NaTl₂YCl₆ (space group R-3) was studied in HSE06, where its calculated least direct gap equals 5.16 eV, its calculated band gap with spin-orbit coupling equals 4.93 eV and its calculated least direct gap with spin-orbit coupling equals 4.93 eV. Within time-dependent r2SCAN, cubic GaV₄Se₈ is found to have a main peak of electron energy loss by TDDFT of 20.4 eV. In experiments on NaY(CO3)F2 (Pnma), the volume is 12.57 Å³/atom (diffraction). NaY(CO₃)F₂ (space group Pnma) was studied in r2SCAN, where its volume equals 12.6 Å³ per atom. Within PBEsol, Lu5Rh3 (space group P63/mcm) is found to have a density of states within about 0.4 eV of the Fermi level of 0.671 states/eV per atom.